DFT results

Crystal; Space group; Case; Functional; Remark; Result; experimental value
tetragonal Al15Au3Cu2La5; I4mm; -; DFT (r2SCAN); -; "colour CIELAB (L*) 80; colour CIELAB (a*) 1; colour CIELAB (b*) 2; colour CIELAB (C*) 2"; -
AuAg; P-6m2; -; DFT-PBEsol; -; "elastic constant C13 105.4 GPa; elastic constant C33 219.6 GPa; elastic constant C44 30.65 GPa; Poisson's ratio (Hill average) 0.390; longitudinal speed of sound in a polycrystal 3.560 km/s; transverse speed of sound in a polycrystal 1.511 km/s"; -
rhombohedral InO6Y3; R-3; N_O center, Wyckoff site 18f, x = 0.03, y = 0.21, z = 0.4, optimal growth conditions for forming this defect; r2SCAN with HSE06 band edges; -; formation energy with Fermi level in mid gap 3.05 eV; -
tetragonal Ca5Li4Pt4; I4/m; -; DFT (r2SCAN); -; "field gradient Vzz (Li) 0.12 ×10²¹ V/m²; field gradient's asymmetry (Li) 0.28; quadrupole coupling size (Li) 0.114 MHz; highest NQR line (Li) 0.058 MHz"; -
Cr2Ir3B5; Imm2; -; DFT (r2SCAN); -; "elastic constant (C11) 485 GPa; elastic constant (C12) 137 GPa; elastic constant (C13) 108 GPa; elastic constant (C22) 613 GPa; elastic constant (C23) 193 GPa; elastic constant (C33) 453 GPa"; -
ULMOF-2 (C14H8Li2O4); -; p-type transport; r2SCAN + SOC; The holes are so heavy that they may hop rather than move in bands, which the calculation assumes; "highest power factor over relaxation time (300 K) 3.5 ×10¹⁰ W/(m K² s); highest power factor over relaxation time (600 K) 2.9 ×10¹⁰ W/(m K² s); highest power factor over relaxation time (900 K) 2.6 ×10¹⁰ W/(m K² s)"; -
orthorhombic BaNi5Si3; Cmcm; -; DFT (r2SCAN); -; "unscreened plasma energy of free electrons 2.82 eV; least unscreened plasma energy over polarisations 2.52 eV; lowest plasmon 13.05 eV; plasmonic quality −ε1/ε2 at 633 nm 0.27; sunlight absorbed by an opaque piece 42 %; daylight through a 10 nm film 30 %"; -
monoclinic Si (100) surface; P21/m; 14.2-Å-thick slab passivated with hydrogen; DFT (r2SCAN); doubtful: the cell isn't fully relaxed; surface electron affinity 4.02 eV; -
K2CaH3F; Immm; +1% biaxial strain in the (001) plane; hybrid DFT (HSE06); -; lowest optical phonon at the zone centre (negative if imaginary) 58.14 cm⁻¹; -
orthorhombic MnO4W; Cmmm; -; PBEsol+SOC; -; "density of states within about 0.4 eV of the Fermi level 0.423 states/eV per atom; largest spin moment on one atom 3.686 μB; largest orbital moment on one atom, in size 0.015 μB"; MnO4W (P2/c): ordered moment 4.6 μB (for Mn, at a low temperature, by neutron powder diffraction, on a polycrystal)
P4/nmm HfSiS(001) on Fm-3m Au(110), fit 4; -; -; r2SCAN+rVV10; -; "work of separation 0.919 J/m²; shortest distance across 2.44 Å; contact potential -0.362 eV"; -
monoclinic Ca3In2Pd4; C2/m; -; DFT (r2SCAN); -; states at the Fermi level 0.48 per eV per atom; -
triclinic C28H18Cl6; P-1; -; r2SCAN+rVV10; -; "mean Bader charge (C) 0.01 e; mean Bader charge (H) 0.07 e; mean Bader charge (Cl) -0.25 e"; -
Hf5Ru3; P4/mmm; on the lattice of Ti5Ru3; TPSS; -; computed band gap 0.00 eV; -
monoclinic Cd3O10Se3; P21; -; DFT (r2SCAN); -; distance to the next valence band 0.00 eV; -
monoclinic Cu2SeSnTe3Zn; Cm; at a temperature of 300 K; r2SCAN+rVV10; -; "frequency below which heat is carried (50%) 32 cm-1; frequency below which heat is carried (90%) 70 cm-1"; -